DFT results

r2SCAN predicts that BaPd2SbSn (P4/nmm, tetragonal) has a calculated band gap with spin-orbit coupling of 0.00 eV.
HSE06 predicts that InO2Sc3 (Pmmn, orthorhombic) has a calculated band gap with spin-orbit coupling of 0.00 eV.
r2SCAN predicts that AgAuCa2P2 (P-6m2, hexagonal) has a calculated band gap with spin-orbit coupling of 0.00 eV.
r2SCAN+rVV10 predicts that 4H(a)-Se2Ta has a calculated band gap with spin-orbit coupling of 0.00 eV. In experiments on Se2Ta (P63/mmc), the band gap is 0 eV (a metal, no gap).